DFT results

Calculations on Cs2NaAl3F12 (#166) with r2SCAN yield a modulus of rigidity of 27.2 GPa, an E of 70.0 GPa, a Poisson's ratio σ of 0.29, a crystal density of 3.82 g/cm^3, a bulk modulus B of 52.0 GPa and a universal anisotropy index A^U of 1.8.
Calculations on CaOs2O6 (#62) with r2SCAN yield a modulus of rigidity of 83 GPa and an E of 210 GPa.
Calculations on BaY2Se4 (#63) with r2SCAN+rVV10 yield a modulus of rigidity of 29.0 GPa, an E of 74.4 GPa, a Poisson's ratio σ of 0.28, a crystal density of 5.20 g/cm^3, a bulk modulus B of 56.7 GPa and a universal anisotropy index A^U of 0.42. As measured, BaY2Se4 (CaFe2O4 type, Pnma) has a density of 5.17 g/cm³ (X-ray).
Calculations on SrCu3Zr4O12 (Im-3) with r2SCAN yield a modulus of rigidity of 95.5 GPa, an E of 247 GPa, a Poisson's ratio σ of 0.29, a crystal density of 5.84 g/cm^3, a bulk modulus B of 201 GPa and a universal anisotropy index A^U of 0.16.
With r2SCAN, we obtain for LaYCo (#8) a modulus of rigidity of 19.0 GPa, an E of 49.0 GPa, a Poisson's ratio σ of 0.29, a crystal density of 5.92 g/cm^3, a bulk modulus B of 37.3 GPa and a universal anisotropy index A^U of 0.50.
With r2SCAN, we obtain for La6ScGe2S14 (P3) a modulus of rigidity of 30.3 GPa, an E of 78.3 GPa, a Poisson's ratio σ of 0.29, a crystal density of 4.43 g/cm^3, a bulk modulus B of 62.4 GPa and a universal anisotropy index A^U of 0.50.
Calculations on CaRh2Si (#194) with r2SCAN yield a modulus of rigidity of 62 GPa and an E of 161 GPa.
Calculations on NbV2Ru (#225) with r2SCAN yield a modulus of rigidity of 93.6 GPa, an E of 247 GPa, a Poisson's ratio σ of 0.32, a crystal density of 8.62 g/cm^3, a bulk modulus B of 230 GPa and a universal anisotropy index A^U of 0.51.
With PBEsol, we obtain for Li3V2Sb4 (P63/mmc) a modulus of rigidity of 50 GPa and an E of 124 GPa.
With r2SCAN, we obtain for Li2TeO4 (P4122) a modulus of rigidity of 46.0 GPa, an E of 115 GPa, a Poisson's ratio σ of 0.25, a crystal density of 4.51 g/cm^3, a bulk modulus B of 75.0 GPa and a universal anisotropy index A^U of 0.40. As measured, it has a density of 4.48 g/cm³ (tetragonal, distorted inverse spinel, measured density).
With r2SCAN, we obtain for ZrPd7 (#139) a modulus of rigidity of 67.5 GPa, an E of 180 GPa, a Poisson's ratio σ of 0.33, a crystal density of 11.2 g/cm^3, a bulk modulus B of 180 GPa and a universal anisotropy index A^U of 0.80.
Calculations on LiVWS4 (#51) with r2SCAN+rVV10 yield a modulus of rigidity of 50 GPa and an E of 122 GPa.
With r2SCAN, we obtain for Sc3Hf4N8 (R-3m) a modulus of rigidity of 115 GPa and an E of 292 GPa.
Calculations on monoclinic V6C5 (C2/m) with r2SCAN yield a modulus of rigidity of 185 GPa, an E of 444 GPa, a Poisson's ratio σ of 0.20, a crystal density of 5.70 g/cm^3, a bulk modulus B of 248 GPa and a universal anisotropy index A^U of 0.04.
Calculations on La3Bi2Ga3O12 (#1) with r2SCAN yield a modulus of rigidity of 43 GPa and an E of 109 GPa.
With r2SCAN+rVV10, we obtain for TlBiSe2 (R-3m) a modulus of rigidity of 22.8 GPa, an E of 58.1 GPa, a Poisson's ratio σ of 0.28, a crystal density of 8.05 g/cm^3, a bulk modulus B of 42.9 GPa and a universal anisotropy index A^U of 2.1. Experimentally, it has a bulk modulus of 35.1 GPa (powder, equation of state under pressure).